HSE06 gives Cs3AlGe2O7 (C2/c) a calculated minimum direct band gap of 5.42 eV. HSE06 gives Sc3AlO6 (Pna21) a calculated minimum direct band gap of 6.21 eV, a mass density of 3.71 g/cm3 and an E_hull (compound itself excluded from the hull) of 46 meV/atom. r2SCAN gives K3LaSb2 (I-42d) a calculated minimum direct band gap of 1.56 eV. r2SCANh gives Li2CoCrO4 (Imma) a calculated minimum direct band gap of 3.08 eV and a mass density of 4.77 g/cm3. HSE06 predicts that thortveitite-type magnesium pyroarsenate (C2/m) has a calculated minimum direct band gap of 5.52 eV. HSE06 gives InAlO3 (R-3) a calculated minimum direct band gap of 4.54 eV. PBE gives Na2LiBN2 (P42/mnm) a calculated minimum direct band gap of 2.03 eV. HSE06+D3 predicts that AgGaBr4 (P-42c) has a calculated minimum direct band gap of 3.97 eV, a mass density of 4.34 g/cm3 and an E_hull (compound itself excluded from the hull) of -13 meV/atom. r2SCANh predicts that yttrium oxyselenide (I4/mmm) has a calculated minimum direct band gap of 3.68 eV and a mass density of 5.46 g/cm3. HSE06 gives LiMg2AlO4 (Cmmm) a calculated minimum direct band gap of 7.32 eV. r2SCAN+U+rVV10 predicts that MnBr2 (C2/m) has a calculated minimum direct band gap of 3.52 eV. In the lab, MnBr2 (P-3m1) shows a band gap of 4.4 eV (film, 1 layer, 1.7 K, scanning tunnelling spectroscopy). HSE06 gives RbNbB2O6 (Pmn21) a calculated minimum direct band gap of 5.08 eV. HSE06 predicts that Rb2TlBiF6 (R3) has a calculated minimum direct band gap of 5.48 eV. HSE06 gives RhOBr (Pmmn) a calculated minimum direct band gap of 1.65 eV. PBEsol gives Ba(N3)F (P63/mmc) a calculated minimum direct band gap of 3.89 eV. HSE06 gives CsLa2CuSe4 (Cmcm) a calculated minimum direct band gap of 1.85 eV. HSE06 predicts that sodium superoxide (Immm) has a calculated minimum direct band gap of 2.43 eV. HSE06 gives GaPH2Br2 (Imm2) a calculated minimum direct band gap of 3.72 eV. r2SCANh gives K2ThAs2O6 (R-3m) a calculated minimum direct band gap of 5.02 eV, a calculated band gap with SOC of 5.00 eV and a mass density of 4.87 g/cm3. HSE06 gives PdIBr (P21/c) a calculated minimum direct band gap of 1.75 eV. HSE06 gives BaSrHf2N4 (P4mm) a calculated minimum direct band gap of 2.38 eV. PBE gives CeSmAl2O6 (Pmc21) (remark: 4f levels left out) a calculated minimum direct band gap of 0.11 eV. PBE gives SrMgO2 (P63/mmc) a calculated minimum direct band gap of 3.12 eV. HSE06 gives ThO(CN2) (P21/m) a calculated minimum direct band gap of 4.34 eV. HSE06 gives alpha-cesium molybdate (Pnma) a calculated minimum direct band gap of 6.18 eV. HSE06 gives CsLuF4 (P4/mbm) a calculated minimum direct band gap of 8.00 eV. r2SCAN gives KLaTcO4 (Cmcm) a calculated minimum direct band gap of 1.79 eV. HSE06 gives CaMgF4 (Cmc21) a calculated minimum direct band gap of 9.10 eV. HSE06 predicts that orthorhombic PdS2 (Pbca) has a calculated minimum direct band gap of 1.98 eV. HSE06 gives TlHoS2 (R-3m) (remark: 4f levels left out) a calculated minimum direct band gap of 3.22 eV. HSE06 predicts that Ba3Ho4O9 (R-3c) (remark: 4f levels left out) has a calculated minimum direct band gap of 5.31 eV. HSE06 predicts that LiZrRhPb (F-43m) has a calculated minimum direct band gap of 2.21 eV.